Computed values

Crystal, Symmetry, experiment, Method, Result
BaCaGa4, Imm2, -, r²SCAN, unscreened plasma energy of free electrons 2.52 eV; least unscreened plasma energy over polarisations 2.21 eV; lowest plasmon 12.01 eV; sunlight absorbed by an opaque piece 43 %; daylight through a 10 nm film 12 %; width of hyperbolic range 0.00 eV
Pd₂Si, #166, Pd2Si (P-62m): plasma energy 2.8 eV (Drude fit to optical constants), r²SCAN, unscreened plasma energy of free electrons 6.15 eV; least unscreened plasma energy over polarisations 5.64 eV; lowest plasmon 18.67 eV; plasmonic quality −ε1/ε2 at 633 nm 0.17; sunlight absorbed by an opaque piece 39 %; daylight through a 10 nm film 31 %
MgAg₆Ga₅, #12, -, r²SCAN, unscreened plasma energy of free electrons 7.15 eV; least unscreened plasma energy over polarisations 6.37 eV; lowest plasmon 10.01 eV; plasmonic quality −ε1/ε2 at 633 nm 1.4; sunlight absorbed by an opaque piece 17 %; daylight through a 10 nm film 20 %
GeNb₃O₆, #193, -, r²SCAN, unscreened plasma energy of free electrons 2.10 eV; least unscreened plasma energy over polarisations 0.30 eV; lowest plasmon 13.62 eV; sunlight absorbed by an opaque piece 74 %; daylight through a 10 nm film 66 %; width of hyperbolic range 0.44 eV
NdRh₂Si₂, #139, -, r²SCAN, unscreened plasma energy of free electrons 4.26 eV; least unscreened plasma energy over polarisations 3.67 eV; lowest plasmon 2.60 eV; width of clear window above plasmon 0.00 eV; plasmonic quality −ε1/ε2 at 633 nm 0.15; sunlight absorbed by an opaque piece 43 %
Pt₄CuZn, #123, -, r²SCAN, unscreened plasma energy of free electrons 6.91 eV; least unscreened plasma energy over polarisations 5.27 eV; lowest plasmon 22.59 eV; plasmonic quality −ε1/ε2 at 633 nm 0.65; sunlight absorbed by an opaque piece 29 %; daylight through a 10 nm film 24 %
Sc₄TaIr₅, #123, -, r²SCAN, unscreened plasma energy of free electrons 4.62 eV; least unscreened plasma energy over polarisations 2.31 eV; lowest plasmon 13.17 eV; plasmonic quality −ε1/ε2 at 633 nm 0.44; sunlight absorbed by an opaque piece 40 %; daylight through a 10 nm film 37 %
YPd₂Au₃, #44, -, r²SCAN, unscreened plasma energy of free electrons 3.60 eV; least unscreened plasma energy over polarisations 3.16 eV; lowest plasmon 9.20 eV; plasmonic quality −ε1/ε2 at 633 nm 0.23; sunlight absorbed by an opaque piece 40 %; daylight through a 10 nm film 22 %
YMg₂Cu₂, #11, -, r²SCAN, unscreened plasma energy of free electrons 4.02 eV; least unscreened plasma energy over polarisations 3.60 eV; lowest plasmon 12.07 eV; plasmonic quality −ε1/ε2 at 633 nm 0.53; sunlight absorbed by an opaque piece 36 %; daylight through a 10 nm film 30 %
ZrMoMn4, F-43m, -, r²SCAN, unscreened plasma energy of free electrons 1.68 eV; lowest plasmon 16.81 eV; sunlight absorbed by an opaque piece 42 %; daylight through a 10 nm film 17 %; mean interband ε2 from 800 to 2500 nm 43
CaPd₃Au, #74, -, r²SCAN, unscreened plasma energy of free electrons 4.25 eV; least unscreened plasma energy over polarisations 3.37 eV; lowest plasmon 8.37 eV; plasmonic quality −ε1/ε2 at 633 nm 0.16; sunlight absorbed by an opaque piece 40 %; daylight through a 10 nm film 26 %
Pd5AuAl, P4/mmm, -, r²SCAN, unscreened plasma energy of free electrons 5.61 eV; least unscreened plasma energy over polarisations 4.87 eV; plasmonic quality −ε1/ε2 at 633 nm 0.36; sunlight absorbed by an opaque piece 37 %; daylight through a 10 nm film 28 %; width of hyperbolic range 0.00 eV
TaFeRu₂, #225, -, r²SCAN, unscreened plasma energy of free electrons 3.93 eV; lowest plasmon 16.10 eV; sunlight absorbed by an opaque piece 43 %; daylight through a 10 nm film 19 %; mean interband ε2 from 800 to 2500 nm 31
Pd₃Pt, #139, -, r²SCAN, unscreened plasma energy of free electrons 6.40 eV; least unscreened plasma energy over polarisations 5.94 eV; plasmonic quality −ε1/ε2 at 633 nm 1.0; sunlight absorbed by an opaque piece 23 %; daylight through a 10 nm film 21 %; width of hyperbolic range 0.00 eV
HoRh₆Ge₄, #187, -, r²SCAN, unscreened plasma energy of free electrons 3.15 eV; least unscreened plasma energy over polarisations 2.97 eV; lowest plasmon 20.01 eV; sunlight absorbed by an opaque piece 45 %; daylight through a 10 nm film 24 %; width of hyperbolic range 0.00 eV
Pd5Cu2In, I4/mmm, -, r²SCAN, unscreened plasma energy of free electrons 4.58 eV; least unscreened plasma energy over polarisations 4.42 eV; plasmonic quality −ε1/ε2 at 633 nm 0.53; sunlight absorbed by an opaque piece 33 %; daylight through a 10 nm film 26 %; width of hyperbolic range 0.00 eV
TbBe₁₃, #226, -, r²SCAN, unscreened plasma energy of free electrons 4.22 eV; lowest plasmon 17.61 eV; sunlight absorbed by an opaque piece 46 %; daylight through a 10 nm film 29 %; mean interband ε2 from 800 to 2500 nm 19
La2InAl3, Fmmm, -, r²SCAN, unscreened plasma energy of free electrons 3.44 eV; least unscreened plasma energy over polarisations 2.88 eV; lowest plasmon 12.25 eV; sunlight absorbed by an opaque piece 50 %; daylight through a 10 nm film 28 %; width of hyperbolic range 0.00 eV
Ca₃Pd₂Zn₇, #166, -, r²SCAN, unscreened plasma energy of free electrons 4.12 eV; least unscreened plasma energy over polarisations 3.98 eV; lowest plasmon 11.21 eV; plasmonic quality −ε1/ε2 at 633 nm 1.5; sunlight absorbed by an opaque piece 25 %; daylight through a 10 nm film 38 %
Ba₂SrPt₄Sn₃, #115, -, r²SCAN, unscreened plasma energy of free electrons 3.18 eV; least unscreened plasma energy over polarisations 2.48 eV; lowest plasmon 11.60 eV; plasmonic quality −ε1/ε2 at 633 nm 0.44; sunlight absorbed by an opaque piece 47 %; daylight through a 10 nm film 45 %
CsCl-type YTl, Pm-3m, -, r²SCAN, unscreened plasma energy of free electrons 4.30 eV; lowest plasmon 10.91 eV; plasmonic quality −ε1/ε2 at 633 nm 0.19; sunlight absorbed by an opaque piece 38 %; daylight through a 10 nm film 19 %; mean interband ε2 from 800 to 2500 nm 36
K₂PtNpO₆, #139, -, r²SCAN, unscreened plasma energy of free electrons 1.32 eV; least unscreened plasma energy over polarisations 0.25 eV; sunlight absorbed by an opaque piece 74 %; daylight through a 10 nm film 62 %; mean interband ε2 from 800 to 2500 nm 6.3
ScMgCu₁₀, #47, -, r²SCAN, unscreened plasma energy of free electrons 5.74 eV; least unscreened plasma energy over polarisations 4.75 eV; lowest plasmon 9.06 eV; plasmonic quality −ε1/ε2 at 633 nm 0.79; sunlight absorbed by an opaque piece 26 %; daylight through a 10 nm film 31 %
HfAg₂Zn₉, #166, -, r²SCAN, unscreened plasma energy of free electrons 3.62 eV; least unscreened plasma energy over polarisations 3.36 eV; lowest plasmon 12.34 eV; sunlight absorbed by an opaque piece 39 %; daylight through a 10 nm film 16 %; width of hyperbolic range 0.00 eV
SrCaTiNbO₆, #216, -, r2SCAN+U, unscreened plasma energy of free electrons 3.56 eV; lowest plasmon 1.66 eV; width of clear window above plasmon 2.81 eV; sunlight absorbed by an opaque piece 58 %; daylight through a 10 nm film 96 %; mean interband ε2 from 800 to 2500 nm 0.16
Ba₂Ag₃Zn₄Sn, #115, -, r²SCAN, unscreened plasma energy of free electrons 3.55 eV; least unscreened plasma energy over polarisations 2.52 eV; lowest plasmon 9.61 eV; plasmonic quality −ε1/ε2 at 633 nm 0.65; sunlight absorbed by an opaque piece 33 %; daylight through a 10 nm film 26 %
LaAlGe, P63/mmc, -, r²SCAN, unscreened plasma energy of free electrons 2.56 eV; least unscreened plasma energy over polarisations 2.22 eV; lowest plasmon 14.01 eV; plasmonic quality −ε1/ε2 at 633 nm 0.17; sunlight absorbed by an opaque piece 46 %; daylight through a 10 nm film 36 %
LaAuIn2, I4/mmm, -, r²SCAN, unscreened plasma energy of free electrons 4.42 eV; least unscreened plasma energy over polarisations 3.77 eV; lowest plasmon 11.65 eV; plasmonic quality −ε1/ε2 at 633 nm 1.1; sunlight absorbed by an opaque piece 28 %; daylight through a 10 nm film 31 %
Nb₁₄InSn, #65, -, r²SCAN, unscreened plasma energy of free electrons 4.55 eV; least unscreened plasma energy over polarisations 3.89 eV; lowest plasmon 20.28 eV; plasmonic quality −ε1/ε2 at 633 nm 0.34; sunlight absorbed by an opaque piece 35 %; daylight through a 10 nm film 20 %
Y4SnCSb, Cmcm, -, r²SCAN, unscreened plasma energy of free electrons 2.36 eV; lowest plasmon 14.31 eV; sunlight absorbed by an opaque piece 58 %; daylight through a 10 nm film 34 %; width of hyperbolic range 0.00 eV; mean interband ε2 from 800 to 2500 nm 16
YAg₈Ga₄, #139, -, r²SCAN, unscreened plasma energy of free electrons 5.03 eV; least unscreened plasma energy over polarisations 4.59 eV; lowest plasmon 9.97 eV; plasmonic quality −ε1/ε2 at 633 nm 0.75; sunlight absorbed by an opaque piece 30 %; daylight through a 10 nm film 25 %
Zr₄ZnC₂, #63, -, r²SCAN, unscreened plasma energy of free electrons 2.95 eV; least unscreened plasma energy over polarisations 2.21 eV; lowest plasmon 17.01 eV; sunlight absorbed by an opaque piece 51 %; daylight through a 10 nm film 35 %; width of hyperbolic range 0.00 eV